{"formula": "InCa2N", "sg": "Cmcm", "xc": "r2SCAN", "formation energy from the elements [eV per atom]": -0.8}
{"formula": "MoGeSi", "sg": "P4/nmm", "xc": "PBE", "remark": "doubtful: it includes the strain energy of another functional's geometry", "formation energy from the elements [eV per atom]": -0.3}
{"formula": "BiLi2SbO6", "sg": "R3", "xc": "r2SCAN", "formation energy from the elements [eV per atom]": -1.6}
{"formula": "Cs2Na2PbTe4", "sg": "P42/mcm", "xc": "r2SCAN", "formation energy from the elements [eV per atom]": -0.9}
{"formula": "CaIn2Sn2", "sg": "Cmmm", "xc": "r2SCAN", "formation energy from the elements [eV per atom]": -0.3}
{"formula": "GdCuGe", "sg": "P-6m2", "xc": "r2SCAN", "formation energy from the elements [eV per atom]": -0.7}
{"formula": "IrMnCaO6", "sg": "P312", "xc": "r²SCAN+U", "formation energy from the elements [eV per atom]": -1.8}
{"formula": "TiBaS3", "sg": "C2221", "xc": "r²SCAN+rVV10", "formation energy from the elements [eV per atom]": -2.0}
{"formula": "BaNbN2", "sg": "P4/nmm", "xc": "r2SCAN", "formation energy from the elements [eV per atom]": -1.1}
{"formula": "Ir4SrB4", "sg": "P42/n", "xc": "r2SCAN", "formation energy from the elements [eV per atom]": -0.5}
{"formula": "MoGdO4Cl", "sg": "C2/m", "xc": "r²SCAN+rVV10", "formation energy from the elements [eV per atom]": -2.7}
{"formula": "Au3BiS3", "sg": "R3c", "xc": "r2SCAN", "formation energy from the elements [eV per atom]": -0.2}
{"formula": "Rh3YSi2", "sg": "Cccm", "xc": "r²SCAN+rVV10", "formation energy from the elements [eV per atom]": -1.1}
{"formula": "olivine YNaGeO4", "xc": "r2SCAN", "formation energy from the elements [eV per atom]": -2.7}
{"formula": "Ti2Cd", "sg": "I4/mmm", "xc": "LAK", "remark": "doubtful: it includes the strain energy of another functional's geometry", "formation energy from the elements [eV per atom]": 0.0}
{"formula": "NeLaOBr", "sg": "P4/nmm", "xc": "r²SCAN+rVV10", "formation energy from the elements [eV per atom]": -2.5}
{"formula": "Zr2Ga", "sg": "P63/mmc", "measured": "Zr2Ga (I4/mcm): formation enthalpy -160 kJ/mol (by direct synthesis calorimetry)", "xc": "PBEsol", "formation energy from the elements [eV per atom]": -0.5}
{"formula": "Ba3SrO4", "sg": "I4/mmm", "xc": "r2SCAN", "formation energy from the elements [eV per atom]": -2.8}
{"formula": "TlTe", "sg": "Fm-3m", "measured": "TlTe (I4/mcm): formation enthalpy -45 kJ/mol, or -0.233 eV per atom (at 298 K, by electromotive force measurements)", "xc": "r2SCAN", "formation energy from the elements [eV per atom]": -0.2}
{"formula": "CaBaP6", "sg": "P1", "xc": "r2SCAN", "formation energy from the elements [eV per atom]": -0.7}
{"formula": "TiAgS2", "sg": "P-3m1", "xc": "WC", "formation energy from the elements [eV per atom]": -1.1}
{"formula": "Al3Os2", "sg": "I4/mmm", "xc": "PET-MAD-S 1.6 (machine-learned potential)", "formation energy from the elements [eV per atom]": -0.6}
{"formula": "VScGe", "sg": "P4/nmm", "xc": "r2SCAN", "formation energy from the elements [eV per atom]": -0.7}
{"formula": "Hg2TeI2", "sg": "Cc", "xc": "HSE06", "formation energy from the elements [eV per atom]": -0.4}